Computed values

rhombohedral Cl₃CsSi (space group R3m); GW (G₀W₀@r²SCAN); calculated band gap Eg: 4.4 eV
monoclinic BrO₃TiY (space group C2/m); HSE06; calculated band gap Eg: 4.3 eV
ceria (CeO₂) (space group Fm3̄m), biaxially strained by +2.25% in the (001) plane, cell otherwise fixed; HSE06; calculated band gap Eg: 3.3 eV; vs experiment: unstrained CeO2 (Fm-3m): band gap = 3.19 eV
triclinic tin thiohypodiphosphate (space group P1̄); HSE06; calculated band gap Eg: 2.7 eV
monoclinic AlBeLi₂NaS₄ (space group C2); r²SCANh; calculated band gap Eg: 4.9 eV
monoclinic CrMo₂Sc (space group P2/m), -1% equibiaxial strain in (100); PBE; calculated band gap Eg: 0.0 eV
hexagonal NbRuSe₄ (space group P6̄m2); r2SCAN; calculated band gap Eg: 0.0 eV
FeTe (space group Amm2); r2SCAN; calculated band gap Eg: 0.0 eV
triclinic silver dimolybdate (space group P1̄); HSE06; calculated band gap Eg: 3.1 eV; vs experiment: band gap = 2.63 eV (diffuse reflectance)
cubic CaNaP (space group F4̄3m); HSE06; calculated band gap Eg: 2.6 eV
LiAuF4 (space group P42/m); DD-r²SCANH with spin-orbit coupling; calculated band gap Eg: 7.7 eV
L12 scandium trialuminide; LDA; calculated band gap Eg: 0.0 eV